First-principles data

TaNO (I4₁md) was studied in HSE, where its calculated lowest direct bandgap equals 3.021 eV. As measured, TaNO (C2/m) has a smallest direct gap of 2.59 eV (powder, optical).

C₂H₈ZnN₂O₄Te₂ (P2₁/c) (external pressure of 8 GPa) was studied in DFT-LDA, where its calculated lowest direct bandgap equals 2.010 eV.

Within DD-r²SCANH, AlSCl (R3m) (+1.6% strain along the [112̄0] axis, no transverse cell relaxation) is found to have a calculated lowest direct bandgap of 6.364 eV and an optical transition energy (median) of 10.66 eV.

ordered In₀.₇₅Ga₀.₂₅P₀.₂₅As₀.₇₅ (Cm) was studied in HSE, where its calculated lowest direct bandgap equals 0.653 eV.

Within HSEsol, the (112̄0) surface of CsICl₆ (R3̄m) (15.0 Å thick film) is found to have a calculated lowest direct bandgap of 3.089 eV.

Within DFT-LDA, MgScIrGe (F4̄3m) is found to have a calculated lowest direct bandgap of 0.440 eV.

BaAgP (P6̄m2) was studied in MS-PBEl, where its calculated lowest direct bandgap equals 0.751 eV.

Within vdW-DF2, BaHfAs₂O₈ (C2/m) is found to have a calculated lowest direct bandgap of 3.481 eV.

K2NiF4-type Ba₂SnO₄ (+2% strain along the [110] axis, no transverse cell relaxation) was studied in HSE, where its calculated lowest direct bandgap equals 4.618 eV, its optical transition energy (median) equals 10.34 eV, its energy relative to the unstrained structure equals 3.392 meV atom⁻¹ and its uniaxial stress σ (positive in tension) equals 3.502 GPa.

Within DFT-LDA, Te₂Se (P6₃mc) (uniaxial [11̄00] strain of +1%) is found to have a calculated lowest direct bandgap of 0.501 eV.

Within r²SCAN, Cs₂KLuCl₆ (Fm3̄m) is found to have a calculated lowest direct bandgap of 5.970 eV.

Within HSE, ordered Na₀.₇₅Li₀.₂₅Se (Amm2) is found to have a calculated lowest direct bandgap of 2.412 eV.